First-principles data

Calculations on Mg2Si in Fm-3m with DFT (PBEsol) (remark: without LO-TO splitting) yield a highest zone-center phonon frequency of 280 cm⁻¹. Measurements on Mg2Si (Fm-3m) find a highest zone-centre phonon of 266.9 cm⁻¹ (300 K, infrared-active TO mode).
Calculations on tetragonal NaHS (sodium bisulfide) in I4/m (+2.4% biaxial strain in the (001) plane, other dimensions held) with r2SCAN meta-GGA yield a static dielectric constant of 9.1.
With SevenNet-0 (machine-learned potential), we obtain for monoclinic Nb9Fe2Ru in C2/m a lowest optical phonon at the zone centre (negative if imaginary) of 26.44 cm⁻¹.
With r2SCAN meta-GGA, we obtain for orthorhombic Ga5AlN6 in Cmmm (+1% biaxial strain in the (001) plane) a theoretical smallest direct gap of 1.767 eV.
Calculations on Ga2TeSe2 in Cc with r2SCAN+rVV10 yield an elastic constant (C46) of -1.4 GPa.
Calculations on Pm-3m VRh3(110) on F-43m GaP(110) with r2SCAN+rVV10 (remark: this method failed a lab check: work of separation) yield a work of separation of 3.66 J/m².
With HSE06 hybrid DFT, we obtain for monoclinic TlCl4 in C2/m a theoretical band gap of 3.00 eV.
With r2SCAN+U shifted to the HSE06 gap, we obtain for Tutton salt Tl2Co(SeO4)2·6H2O a refractive index at long wavelengths of 1.70, an electronic permittivity of 2.88, a refractive index at 589 nm of 1.72, a birefringence at long wavelengths of 0.009, a birefringence at 589 nm of 0.009 and a Abbe number of 38. In experiments on Tl2Co(SeO4)2·6H2O (P21/c), the refractive index is 1.6535 (at 589 nm, middle principal value) and the size of the birefringence is 0.0148 (monoclinic Tutton's salt, single crystal, at 589 nm).
Calculations on Bi2SO5 in P-1 with r2SCAN+rVV10 yield a density of 7.96 g/cm³, an energy above competing phases of 7 meV/atom and a cohesive energy of 4.28 eV/atom.
Calculations on hexagonal TbPdIn in P-62m with r2SCAN meta-GGA yield a nearest neighbours (Pd–In) of 2.76 Å and a nearest neighbours (Tb–Pd) of 3.01 Å.
Calculations on the 189Os Mössbauer spectrum of TlSr2OsO6 in P1 with r2SCAN meta-GGA yield a mean isomer shift against a source of ¹⁸⁹Ir of -1.71 mm/s.
With HSE06 hybrid DFT, we obtain for monoclinic InNb3O9 in P2_1 a theoretical least direct gap of 4.38 eV.
With r2SCAN + spin-orbit coupling, we obtain for electron carriers in vacancy-ordered double perovskite rubidium hexabromotitanate(IV) (remark: The undoped crystal's own electrons and holes change the coefficient by 10 μV/K or more up to 10¹⁸ per cm³ at 900 K, and the second set's often at heavier doping and lower temperature too. Those values hang on the gap, and on giving electrons and holes the same relaxation time. r2SCAN usually makes a gap too narrow. HSE06 gives these bands a gap of 2.51 eV) a Seebeck coefficient at 300 K (doping 1e+18 per cm³) of -734 μV/K, a Seebeck coefficient at 300 K (doping 1e+19 per cm³) of -536 μV/K, a Seebeck coefficient at 300 K (doping 1e+20 per cm³) of -338 μV/K and a Seebeck coefficient at 300 K (doping 1e+21 per cm³) of -144 μV/K.
Calculations on Ca(AsF6)2 in P-4m2 with r2SCAN+rVV10 shifted to the HSE06 gap yield a refractive index at long wavelengths of 1.41, an electronic permittivity of 1.98, a refractive index at 589 nm of 1.41, a birefringence at long wavelengths of 0.003, a birefringence at 589 nm of 0.004 and a Abbe number of 100.
Calculations on B20 cobalt monogermanide with DFT (PBEsol) (remark: without LO-TO splitting) yield a highest zone-center phonon frequency of 298 cm⁻¹.
With HSE06 hybrid DFT, we obtain for trigonal BaCaAu2Sb2 in P-3m1 a theoretical gap between filled and empty levels of 0.000 eV.
Calculations on Ba7Sn3N2 in Cmmm with r2SCAN meta-GGA yield a states at Fermi level with spin-orbit coupling of 0.11 per eV per atom.
Calculations on orthorhombic Ca5Al2P6 in Pbam with r2SCAN meta-GGA yield an electron Frohlich coupling of 0.735, an electron polaron binding of 29 meV, an electron polaron mass of 0.53 m_e, a hole Frohlich coupling of 1.08, a hole polaron binding of 42 meV and a hole polaron mass of 0.88 m_e.
With r2SCAN+U, we obtain for orthorhombic Co2O3 (cobalt sesquioxide) in Pbca a rms displacement along one axis at 0 K (Co) of 0.031 Å and a rms displacement along one axis at 0 K (O) of 0.045 Å.
Calculations on Tl3TmSc2Se6 in C2/m with r2SCAN+rVV10 (remark: 4f levels left out) yield a theoretical least direct gap of 1.41 eV, a theoretical band gap with spin-orbit coupling of 0.89 eV and a theoretical least direct gap with spin-orbit coupling of 1.24 eV.
Calculations on monoclinic TiNi3Si4 in Pm with optB88-vdW yield a density of states within about 0.4 eV of the Fermi level of 0.541 states/eV per atom.
Calculations on Fe3IrPd12 in P4/mmm with r2SCAN meta-GGA yield a states at Fermi level with spin-orbit coupling of 0.71 per eV per atom.
Calculations on R-3m Ba2PCl(01-12) on Pn-3m SiC2N4(111), fit 3 with r2SCAN+rVV10 with HSE06 band edges yield a valence offset (film less substrate) of 3.12 eV and a conduction offset (film less substrate) of -0.631 eV.
With DFT (PBEsol), we obtain for monoclinic CaPbCdO2Br2 in Cm a theoretical band gap of 2.73 eV.
With r2SCAN+U, we obtain for In2VO5 in Pna21 a formation energy of -2.14 eV per atom.
Calculations on the 2p3/2 core orbital of calcium in grossite (CA2) with HSE06 hybrid DFT yield a binding energy from the valence band top of 343.32 eV.
With r2SCAN meta-GGA, we obtain for monoclinic Co2Ir in Cm a mean energy of a set of vacancies of 1.81 eV.
Calculations on rhombohedral KTc(PO4)2 in R-3 with r2SCAN meta-GGA yield a volume of 13.9 Å³ per atom.
Calculations on tetragonal indium (110)/cubic titanium nitride (100) with r2SCAN+rVV10 yield a work of separation of 0.929 J/m², a shortest distance across of 2.63 Å and a contact potential of 1.24 eV.
Calculations on Bi6FeNb3O18 in P1 with r2SCAN+U yield a sizes of spin moments (with spin-orbit coupling, Fe) of 3.87 μB.
Calculations on hexagonal Mg4Pd2GeSi in P-6m2 with r2SCAN meta-GGA yield a colour CIELAB (L*) of 79, a colour CIELAB (a*) of -2, a colour CIELAB (b*) of 4 and a colour CIELAB (C*) of 5.
Calculations on a (101) film of RbIF (about 8 Å thick (on the ordered crystal's own axes)) with HSE06 hybrid DFT yield a theoretical smallest direct gap of 2.649 eV.